DFT-HSE06 gives a (011)-oriented BaY<sub>2</sub>NiO<sub>5</sub> surface (Immm) (half a layer of Ba termination above O, from the bulk band edges) a surface electron affinity of -0.1 eV.
r2SCAN+rVV10 gives Y<sub>6</sub>PtTe<sub>2</sub> (P-62m) a stiffness coefficient c<sub>11</sub> of 98.2 GPa, a stiffness coefficient c<sub>12</sub> of 57.7 GPa, a stiffness coefficient c<sub>13</sub> of 43.6 GPa, a stiffness coefficient c<sub>33</sub> of 109 GPa and a stiffness coefficient c<sub>44</sub> of 51.7 GPa.
DFT-r2SCAN gives Hf<sub>5</sub>NiSb<sub>3</sub> (P6<sub>3</sub>/mcm) a crystal density of 12.17 g cm⁻³, an energy relative to competing phases of 11 meV atom⁻¹, an E<sub>coh</sub> of 5.48 eV atom⁻¹ and a total density of states (TDOS) at E<sub>F</sub> of 0.60 per eV per atom.
DD-RSH-CAM predicts that Mg on In's site in In2SnO5 (Cmcm) has a (-/0) level relative to the valence band maximum of 2.23 eV and a (-/0) level's depth below the conduction band minimum of 2.01 eV.
HSE06@PBE predicts that ZnGaAlS4 (I-4) (at 2 GPa) has a calculated E<sub>gap</sub> of 4.1 eV.
DFT-r2SCAN gives the (112) surface of NiIr (I41/amd) (ending in NiIr over NiIr) a surface energy γ of 2.4 J/m^2.
DFT-r2SCAN gives SnS<sub>3</sub> (P4/nmm) a N(E) within ~0.2 eV of E<sub>F</sub> of 0.271 states/eV per atom, an arithmetic mean of the Voigt and Reuss shear moduli of 17.26 GPa, a Young's modulus (Voigt–Reuss–Hill average) of 45.58 GPa, a single-crystal elastic constant C11 of 151.8 GPa, a single-crystal elastic constant C12 of 74.55 GPa and a single-crystal elastic constant C13 of 9.41 GPa.
DFT-r2SCAN gives Y<sub>2</sub>CuAu<sub>3</sub>Al<sub>4</sub> (P-4m2) a N(E<sub>F</sub>) of 0.41 per eV per atom.
DFT-r2SCAN gives V<sub>3</sub>SbO<sub>9</sub> (Cc) a B/G of 0.91, a longitudinal sound velocity of 2.88 km/s, a shear sound velocity of 1.92 km/s, a Debye-averaged speed of sound of 2.10 km/s, a characteristic Debye temperature Θ of 244 K and a κ<sub>L</sub>,min of 0.57 W m⁻¹ K⁻¹.
DFT-r2SCAN predicts that LaCo<sub>6</sub>Si<sub>6</sub> (P6/mmm) has a wavelength at the reflectance minimum of 620 nm and a reflectivity at the dip wavelength of 37 %.
DFT-r2SCAN gives Na2CrO4 (R-3) (+1% biaxial strain in the (0001) plane) a lowest optical-branch frequency at the BZ center (negative for an imaginary mode) of 35.78 cm-1, an average high-frequency dielectric constant of 2.534, an orientationally averaged refractive index in the long-wavelength limit of 1.592 and a birefringence (n<sub>e</sub> − n<sub>o</sub>) of 0.002. In the lab, unstrained Na2CrO4 (Cmcm) shows a refractive index of 1.788 (powder, at 589 nm, greatest principal value, grain immersion in white light).
DFT-r2SCAN gives LaPtAlSi<sub>2</sub> (I4mm) an optical reflectivity R at 450 nm of 51 %, an optical reflectivity R at 550 nm of 55 %, an optical reflectivity R at 633 nm of 56 % and an optical reflectivity R at 650 nm of 57 %.
DFT-r2SCAN gives La2RuGa2 (C2/m) an absorptive part of the interband relative permittivity at 0.5 eV of 58, an absorptive part of the interband relative permittivity at 0.75 eV of 43, an absorptive part of the interband relative permittivity at 1 eV of 41, an absorptive part of the interband relative permittivity at 1.25 eV of 34, an absorptive part of the interband relative permittivity at 1.5 eV of 29 and an absorptive part of the interband relative permittivity at 2 eV of 21.
DFT-r2SCAN predicts that Ca<sub>2</sub>AgAl (P4/mmm) has a wavelength at the reflectance minimum of 580 nm and a reflectivity at the dip wavelength of 42 %.
PBE0 gives C on N's site next to Si on N's site in β-Si3N4 (P63/m) (remark: the host may rearrange around C_N–Si_N(+4); C_N–Si_N(+4) may not be converged) a metastable (3+/4+) level relative to the valence band maximum of 0.46 eV.
r2SCAN and r2SCAN+rVV10 gives HfP<sub>2</sub>S<sub>6</sub> (R3) a maximum Pockels coefficient r<sub>max</sub> of 2.95 pm/V, a maximum electro-optic figure of merit n³r of 49.2 pm/V and a maximum n³r/ε with ε along the applied field of 4.58 pm/V.